Calculated properties

Within r2SCAN meta-GGA, AlLa$_{2}$O$_{6}$Y in No. 148 is found to have a volume of 13 Å³ per atom.

Within r²SCAN+rVV10, CsGeIr in No. 129 is found to have a volume of 35 Å³ per atom.

Within r2SCAN meta-GGA, Pr$_{4}$Si$_{3}$Zn in No. 25 is found to have a volume of 25 Å³ per atom.

Within r²SCAN+D3(BJ), AlSe$_{2}$ in No. 1 is found to have a volume of 25 Å³ per atom.

Within HSE06 hybrid DFT, CGaOSc in No. 166 is found to have a volume of 12 Å³ per atom.

Cs$_{4}$Sn$_{2}$Te$_{7}$ in No. 15 was studied in r²SCAN+rVV10, where its volume equals 46 Å³ per atom.

A substitutionally disordered alloy of Pt$_{0.15}$Mo$_{0.85}$S$_{2}$ in No. 160 was studied in r²SCAN+rVV10, where its volume equals 19 Å³ per atom.

Within r²SCAN+U, CoGaNbO6 in P42nm is found to have a volume of 10 Å³ per atom.

Mg4Cd4Zn7GeSe16 in C2 was studied in r2SCAN meta-GGA, where its volume equals 26 Å³ per atom.

Mo24Si47 in C2 (no spin) was studied in r2SCAN meta-GGA, where its volume equals 13 Å³ per atom.

Within r2SCAN meta-GGA, LaPaV2O8 in I-4 is found to have a volume of 13 Å³ per atom.

NiAs-type beryllium telluride was studied in GFN1-xTB (tight binding), where its volume equals 18 Å³ per atom.

FeMoV$_{2}$ in No. 225 was studied in vdW-DF, where its volume equals 14 Å³ per atom.

AgBaSr$_{3}$ in No. 11 was studied in r2SCAN meta-GGA, where its volume equals 49 Å³ per atom.

Within DFT-LDA, platinum monogermanide (PtGe) in No. 194 is found to have a volume of 17 Å³ per atom. In experiments on PtGe (Pnma), the volume is 16.08 Å³/atom (diffraction).

ScTi2B6 in P6/mmm was studied in SevenNet-l3i5 (machine-learned potential), where its volume equals 9 Å³ per atom.

GaN$_{5}$Y$_{4}$ in No. 12 was studied in PET-OMat-S (machine-learned potential), where its volume equals 14 Å³ per atom.

CoCrSi$_{2}$ in No. 4 was studied in r2SCAN meta-GGA, where its volume equals 11 Å³ per atom.

Within r2SCAN meta-GGA, Ag$_{2}$Ga$_{9}$Sr$_{3}$ in No. 71 is found to have a volume of 21 Å³ per atom.

Within DFT (PBEsol), Pt4Cu3Sn in I4/mmm is found to have a volume of 14 Å³ per atom.

Within r²SCAN+rVV10, Te$_{2}$Y in No. 71 is found to have a volume of 30 Å³ per atom.

Within r2SCAN meta-GGA, F$_{6}$HgKRb$_{2}$ in No. 2 is found to have a volume of 19 Å³ per atom.

H$_{6}$Li$_{2}$OS$_{3}$ in No. 8 was studied in MACE-MPA-0+D3(BJ) (machine-learned potential), where its volume equals 13 Å³ per atom.

Within r²SCANh, chalcopyrite As$_{2}$BeSi is found to have a volume of 19 Å³ per atom.

Within r2SCAN meta-GGA, C$_{4}$TaTi$_{3}$ in No. 221 is found to have a volume of 10 Å³ per atom.

CrHf$_{5}$N$_{6}$ in No. 12 was studied in r²SCAN+rVV10 (remark: not the ground state), where its volume equals 11 Å³ per atom.

BiO$_{8}$SbV$_{2}$ in No. 3 (biaxially strained by +4.5% in the (100) plane) was studied in PET-OMat-S (machine-learned potential), where its volume equals 20 Å³ per atom.

AuCu3-type GdSn$_{3}$ was studied in MACE-MPA-0 (machine-learned potential) (remark: not the ground state), where its volume equals 26 Å³ per atom. As measured, it has a volume of 25.46 Å³/atom (diffraction).

Within mBEEF, Pt3Au2 in P-3m1 is found to have a volume of 16 Å³ per atom.

Within vdW-DF3-opt2, ClLa$_{5}$N$_{4}$ in No. 12 is found to have a volume of 19 Å³ per atom.

Within r2SCAN meta-GGA, a substitutionally disordered alloy of Nb$_{2.25}$Ta$_{0.75}$Sn in No. 223 is found to have a volume of 19 Å³ per atom.

Ca$_{3}$N$_{8}$Ta$_{3}$W in No. 166 was studied in r2SCAN meta-GGA, where its volume equals 12 Å³ per atom.